| compound | space group | system | theory | remark | result | observed |
|---|---|---|---|---|---|---|
| MnGa(110) grown on cubic LaAlO3(100) | - | - | r2SCAN+rVV10 | this method failed a lab check: work of separation | interfacial work of separation 1.57 J m-2 | - |
| MgZn4S2Se3 | R3m | - | PET-OMat-S (machine-learned potential) | - | enthalpy of formation -0.9 eV per atom | - |
| HfPtCu | I4mm | - | r2SCAN | - | density of states at the Fermi energy 0.33 per eV per atom | - |
| (101)-oriented CrNbSe5 surface | P21/m | Se termination above Se, Se and Se | r2SCAN+rVV10 | - | isotropic surface stress f (tensile positive) 0.8 N/m | - |
| KYCu2As2 | P-3m1 | - | r2SCAN | - | enthalpy of formation -0.8 eV per atom | - |
| LiGaGeSe4 | I-4 | - | r2SCAN+rVV10 | - | magnetization M 0.0 μ_B/atom | - |
| BaLaAgS3 | Pnma | - | r2SCAN+rVV10 | - | band gap pressure coefficient -16.6 meV/GPa; calculated derivative of the band gap with respect to ln V 0.80 eV; calculated V(∂Eg^dir/∂V) 0.80 eV; B 48.5 GPa | - |
| MnB2 (manganese diboride) | P6/mmm | +2.4% [0001] uniaxial strain, lateral dimensions fixed | HSE06 | - | calculated bandgap 0.0 eV | unstrained MnB2 (P6/mmm): band gap 0 eV (a metal, no gap) |
| TlNdS2 | R-3m | Tb_Nd, under the most favorable growth conditions for the defect | r2SCAN+rVV10 with HSE06 band edges | - | formation energy with the Fermi level at midgap 0.04 eV | - |
| Hf4Si3Ge | Pm | - | WC | doubtful: it includes the strain energy of another functional's geometry | energy relative to the composition-weighted average of HfSi and HfGe in their Pnma forms 7.876 meV atom⁻¹ | - |
| Ga4SnSe7 | Pc | - | HSE06 | - | calculated bandgap 2.6 eV | band gap 2.55 eV |
| AgZn2In2 | P4/mbm | - | r2SCAN | - | number of electrons in occupied 5p states per In atom 2.4; mean energy of the filled indium 5p states measured from the Fermi level -3.57 eV | - |
| RbAgCrBr6 | P312 | - | r2SCAN+U+rVV10 | - | saturation magnetization 0.078 T; DOS spin polarization at EF 100 % | - |
| Cs2Bi2Ga2O7 | P-3m1 | - | r2SCAN | - | Bi quadrupolar coupling constant CQ (absolute value) 516 MHz; highest Bi NQR frequency 85.9 MHz; electric field gradient Vzz at Ga -0.053 ×10²¹ V/m²; Ga quadrupolar asymmetry parameter ηQ 0.00; Ga quadrupolar coupling constant CQ (absolute value) 0.221 MHz; highest Ga NQR frequency 0.110 MHz | - |
| SrAl3Ge3 | R-3 | - | r2SCAN | - | density of states at the Fermi energy 0.31 per eV per atom | - |
| NaPt2Ga2 | P4/mbm | - | r2SCAN | - | Ga quadrupolar coupling constant CQ (absolute value) 15.5 MHz; highest Ga NQR frequency 7.74 MHz | - |
| (100)-oriented ZrCuGeP surface | P4/nmm | ZrCuGeP termination above ZrCuGeP | r2SCAN | - | surface formation energy 1.7 J m-2 | - |
| K2CaNiF6 | Fm-3m | - | r2SCAN+U | - | mean atoms-in-molecules (AIM) basin volume for K 19.4 Å^3; mean atoms-in-molecules (AIM) basin volume for Ca 11.0 Å^3; mean atoms-in-molecules (AIM) basin volume for Ni 8.5 Å^3; mean atoms-in-molecules (AIM) basin volume for F 15.0 Å^3 | - |
| Ce3TiSb5 | P63/mcm | - | r2SCAN+rVV10 | - | absorption cross section per unit volume of a small sphere in water from 400 to 700 nm 14 μm²/μm³; absorption cross section per unit volume of a small sphere in water from 700 to 1350 nm 4.7 μm²/μm³ | - |
| BaYCuTe2S | Cmcm | conduction electrons | r2SCAN + spin-orbit coupling | The undoped crystal's own electrons and holes change the coefficient by 10 μV/K or more up to 10¹⁸ per cm³ at 900 K, and the second set's often at heavier doping and lower temperature too. Those values hang on the gap, and on giving electrons and holes the same relaxation time. r2SCAN usually makes a gap too narrow. HSE06 gives these bands a gap of 1.06 eV | thermoelectric power at 600 K and a carrier density of 1e+18 cm⁻³ -488 μV/K; thermoelectric power at 600 K and a carrier density of 1e+19 cm⁻³ -295 μV/K; thermoelectric power at 600 K and a carrier density of 1e+20 cm⁻³ -123 μV/K | - |
| Y2CuGe4O12 | P-1 | - | r2SCAN | - | saturation magnetization 0.046 T | - |
| WMn3Pt12 | P4/mmm | - | r2SCAN | - | mean Bader charge on tungsten atoms 1.45 e; mean Bader charge on manganese atoms 1.12 e; mean Bader charge on platinum atoms -0.40 e | - |
| La4TiO4Se4 | C2/m | hole-type charge carriers | r2SCAN + spin-orbit coupling | The undoped crystal's own electrons and holes change the coefficient by 10 μV/K or more up to 10¹⁸ per cm³ at 600 K and up to 10¹⁹ at 900 K, and the second set's often at heavier doping and lower temperature too. Those values, of which some even have their sign reversed, hang on the gap, and on giving electrons and holes the same relaxation time. r2SCAN usually makes a gap too narrow. HSE06 gives these bands a gap of 1.42 eV | thermoelectric power at 900 K and a carrier density of 1e+18 cm⁻³ -172 μV/K; thermoelectric power at 900 K and a carrier density of 1e+19 cm⁻³ 253 μV/K; thermoelectric power at 900 K and a carrier density of 1e+20 cm⁻³ 343 μV/K; thermoelectric power at 900 K and a carrier density of 1e+21 cm⁻³ 153 μV/K | - |
| Rb2NaU2O7 | Cmcm | - | r2SCAN+U | - | magnetization M 0.1 μ_B/atom | - |
| Sc8SbAs3Te4 | R-3m | - | r2SCAN | - | absorption cross section per unit volume of a small sphere in water from 400 to 700 nm 12 μm²/μm³; absorption cross section per unit volume of a small sphere in water from 700 to 1350 nm 9.5 μm²/μm³ | - |
| Zr3AsTe3 | P21/m | - | r2SCAN+rVV10 | - | G 40.0 GPa; Young's modulus (Y) 98.6 GPa; lateral contraction ratio ν 0.23; density ρ 6.69 g/cm3; B 61.2 GPa; universal anisotropy index (5G_V/GR + KV/KR − 6) 0.68 | - |
| Mg4TeSe3 | R3m | - | r2SCAN+rVV10 | - | vibrational free energy at 50 K 33 meV atom⁻¹; vibrational free energy at 100 K 29 meV atom⁻¹; vibrational free energy at 200 K 9 meV atom⁻¹; vibrational free energy at 298 K -21 meV atom⁻¹; vibrational free energy at 600 K -155 meV atom⁻¹; vibrational free energy at 1000 K -391 meV atom⁻¹ | - |
| C13H13NO2S | P21 | - | r2SCAN+rVV10 | - | ΔE(VB1–VB2) 0.00 eV | - |
| Cs2MnV2O6Cl2 | Cmm2 | - | r2SCAN+U | - | mean Bader charge on cesium atoms 0.90 e; mean Bader charge on manganese atoms 1.53 e; mean Bader charge on vanadium atoms 2.27 e; mean Bader charge on oxygen atoms -1.04 e; mean Bader charge on chlorine atoms -0.80 e | - |
| L12 TiCo3 | Pm-3m | +0.75% uniaxial strain along [111] | PBEsol | - | volume 11 Å^3/atom | unstrained TiCo3 (Pm-3m): volume 11.38 Å³/atom (diffraction) |
| C11H10ClN3O | P-1 | - | r2SCAN+rVV10 | - | number of electrons in occupied 2p states per N atom 3.1; DOS-weighted average of E − E_VBM over occupied N 2p states -4.40 eV; number of electrons in occupied 3p states per Cl atom 5.1; DOS-weighted average of E − E_VBM over occupied Cl 3p states -2.86 eV | - |
| Sb2Te2S | R-3m | S_i | r2SCAN+rVV10 with HSE06 band edges | - | (2+/0) defect level above the top of the valence band 0.03 eV; (2+/0) defect level below the bottom of the conduction band 0.43 eV | - |